Calculated properties

* α-Sr2VO4 (space group No. 139): r²SCAN+U C_v(50 K) 24.5 J/(mol K), C_v(100 K) 67.2 J/(mol K), C_v(200 K) 119.0 J/(mol K), C_v(298 K) 142.8 J/(mol K), C_v(600 K) 165.2 J/(mol K), C_v(1000 K) 170.8 J/(mol K); vs measured: heat capacity = 158 J/(mol K) (280.4 K, quoted from the authors' unpublished work)
* monoclinic Ge2TeSe (space group No. 6): r²SCAN+rVV10 C_v(50 K) 48.0 J/(mol K), C_v(100 K) 79.6 J/(mol K), C_v(200 K) 94.0 J/(mol K), C_v(298 K) 97.2 J/(mol K), C_v(600 K) 99.2 J/(mol K), C_v(1000 K) 99.6 J/(mol K)
* orthorhombic LuNiAl2 (space group No. 63): r2SCAN meta-GGA C_v(50 K) 20.8 J/(mol K), C_v(100 K) 51.6 J/(mol K), C_v(200 K) 81.2 J/(mol K), C_v(298 K) 90.4 J/(mol K), C_v(600 K) 97.2 J/(mol K), C_v(1000 K) 98.8 J/(mol K)
* cubic VCoSi (space group No. 216): r2SCAN meta-GGA C_v(50 K) 4.2 J/(mol K), C_v(100 K) 23.1 J/(mol K), C_v(200 K) 51.9 J/(mol K), C_v(298 K) 63.0 J/(mol K), C_v(600 K) 71.7 J/(mol K), C_v(1000 K) 73.5 J/(mol K)
* monoclinic FeB4O7 (space group No. 11): r²SCAN+U C_v(50 K) 7 J/(mol K), C_v(100 K) 35 J/(mol K), C_v(200 K) 97 J/(mol K), C_v(298 K) 151 J/(mol K), C_v(600 K) 240 J/(mol K), C_v(1000 K) 275 J/(mol K)
* cubic Y6Zn23 (space group No. 225): r2SCAN meta-GGA C_v(50 K) 252 J/(mol K), C_v(100 K) 522 J/(mol K), C_v(200 K) 664 J/(mol K), C_v(298 K) 696 J/(mol K), C_v(600 K) 716 J/(mol K), C_v(1000 K) 722 J/(mol K)
* rhombohedral RbScS2 (space group No. 166): r2SCAN meta-GGA C_v(50 K) 26.0 J/(mol K), C_v(100 K) 58.4 J/(mol K), C_v(200 K) 84.8 J/(mol K), C_v(298 K) 92.4 J/(mol K), C_v(600 K) 98.0 J/(mol K), C_v(1000 K) 99.2 J/(mol K)
* wurtzite cuprous iodide (CuI): r²SCAN+rVV10 C_v(50 K) 25.2 J/(mol K), C_v(100 K) 40.4 J/(mol K), C_v(200 K) 47.2 J/(mol K), C_v(298 K) 48.6 J/(mol K), C_v(600 K) 49.6 J/(mol K), C_v(1000 K) 49.8 J/(mol K); vs measured: CuI (zincblende, F-43m): heat capacity = 54 J/(mol K)
* monoclinic Cd2OS (space group No. 8): r2SCAN meta-GGA C_v(50 K) 32.0 J/(mol K), C_v(100 K) 54.0 J/(mol K), C_v(200 K) 79.6 J/(mol K), C_v(298 K) 89.2 J/(mol K), C_v(600 K) 96.8 J/(mol K), C_v(1000 K) 98.8 J/(mol K)
* hexagonal lanthanum(III) hydroxide (La(OH)3): r2SCAN meta-GGA C_v(50 K) 17.5 J/(mol K), C_v(100 K) 49.0 J/(mol K), C_v(200 K) 93.8 J/(mol K), C_v(298 K) 116.2 J/(mol K), C_v(600 K) 139.3 J/(mol K), C_v(1000 K) 149.1 J/(mol K); vs measured: heat capacity = 117.4 J/(mol K) (298.15 K, adiabatic calorimetry)
* ZrSnSeS3 (space group Pmn21): r²SCAN+rVV10 C_v(50 K) 41.4 J/(mol K), C_v(100 K) 86.4 J/(mol K), C_v(200 K) 126.6 J/(mol K), C_v(298 K) 138.6 J/(mol K), C_v(600 K) 146.4 J/(mol K), C_v(1000 K) 148.8 J/(mol K)
* trigonal LaPtAlO6 (space group No. 149): r2SCAN meta-GGA C_v(50 K) 30.6 J/(mol K), C_v(100 K) 69.3 J/(mol K), C_v(200 K) 132.3 J/(mol K), C_v(298 K) 169.2 J/(mol K), C_v(600 K) 207.9 J/(mol K), C_v(1000 K) 217.8 J/(mol K)
* trigonal yttrium dioxymonocyanamide (Y2O2(CN2)) (space group No. 164): r2SCAN meta-GGA C_v(50 K) 14.7 J/(mol K), C_v(100 K) 52.5 J/(mol K), C_v(200 K) 101.5 J/(mol K), C_v(298 K) 126.0 J/(mol K), C_v(600 K) 153.3 J/(mol K), C_v(1000 K) 164.5 J/(mol K)
* orthorhombic SrCuScS3 (space group No. 63): r2SCAN meta-GGA C_v(50 K) 35.4 J/(mol K), C_v(100 K) 84.0 J/(mol K), C_v(200 K) 125.4 J/(mol K), C_v(298 K) 138.0 J/(mol K), C_v(600 K) 146.4 J/(mol K), C_v(1000 K) 148.8 J/(mol K)
* chalcopyrite copper aluminum telluride (CuAlTe2): r²SCAN+rVV10 C_v(50 K) 37.2 J/(mol K), C_v(100 K) 65.6 J/(mol K), C_v(200 K) 87.2 J/(mol K), C_v(298 K) 93.6 J/(mol K), C_v(600 K) 98.0 J/(mol K), C_v(1000 K) 99.2 J/(mol K)
* rhombohedral Ga2Hf5N3 (space group No. 166): r2SCAN meta-GGA C_v(50 K) 60 J/(mol K), C_v(100 K) 128 J/(mol K), C_v(200 K) 187 J/(mol K), C_v(298 K) 214 J/(mol K), C_v(600 K) 239 J/(mol K), C_v(1000 K) 245 J/(mol K)
* orthorhombic Lu5Y3O12 (space group No. 24): r2SCAN meta-GGA C_v(50 K) 66 J/(mol K), C_v(100 K) 170 J/(mol K), C_v(200 K) 328 J/(mol K), C_v(298 K) 402 J/(mol K), C_v(600 K) 470 J/(mol K), C_v(1000 K) 488 J/(mol K)
* rhombohedral CaBiO3 (space group No. 146): r2SCAN meta-GGA C_v(50 K) 19.5 J/(mol K), C_v(100 K) 49.0 J/(mol K), C_v(200 K) 87.0 J/(mol K), C_v(298 K) 104.0 J/(mol K), C_v(600 K) 119.0 J/(mol K), C_v(1000 K) 122.5 J/(mol K)
* rhombohedral MnPt3Se8 (space group No. 166): r²SCAN+rVV10 C_v(50 K) 84 J/(mol K), C_v(100 K) 190 J/(mol K), C_v(200 K) 263 J/(mol K), C_v(298 K) 282 J/(mol K), C_v(600 K) 295 J/(mol K), C_v(1000 K) 298 J/(mol K)
* SrCaAuBi (space group F-43m): r²SCAN+rVV10 C_v(50 K) 61.6 J/(mol K), C_v(100 K) 85.6 J/(mol K), C_v(200 K) 95.6 J/(mol K), C_v(298 K) 98.0 J/(mol K), C_v(600 K) 99.2 J/(mol K), C_v(1000 K) 99.6 J/(mol K)
* orthorhombic SrGa2B2O7 (space group No. 63): r2SCAN meta-GGA C_v(50 K) 36 J/(mol K), C_v(100 K) 86 J/(mol K), C_v(200 K) 154 J/(mol K), C_v(298 K) 196 J/(mol K), C_v(600 K) 257 J/(mol K), C_v(1000 K) 281 J/(mol K)
* full-Heusler Fe2VSn: r2SCAN meta-GGA C_v(50 K) 18.4 J/(mol K), C_v(100 K) 55.2 J/(mol K), C_v(200 K) 84.4 J/(mol K), C_v(298 K) 92.4 J/(mol K), C_v(600 K) 98.0 J/(mol K), C_v(1000 K) 99.2 J/(mol K)
* Ca3Mo2Si3O12 (space group Ia-3d): r²SCAN+U C_v(50 K) 30 J/(mol K), C_v(100 K) 120 J/(mol K), C_v(200 K) 264 J/(mol K), C_v(298 K) 346 J/(mol K), C_v(600 K) 446 J/(mol K), C_v(1000 K) 478 J/(mol K)
* Zr6CoGa2 (space group P-62m): r2SCAN meta-GGA C_v(50 K) 72.0 J/(mol K), C_v(100 K) 157.5 J/(mol K), C_v(200 K) 204.3 J/(mol K), C_v(298 K) 215.1 J/(mol K), C_v(600 K) 222.3 J/(mol K), C_v(1000 K) 223.2 J/(mol K)